## B2 FeV
rSCAN results
remark: doubtful
volume: 12.6 Å³/atom
measured: volume 12.32 Å³/atom (diffraction)

## amorphous Hf58Si24La18 oxide
r2SCAN+rVV10 results
remark: a learned potential made the glass
electronic dielectric constant: 3.78
static dielectric constant: 16.8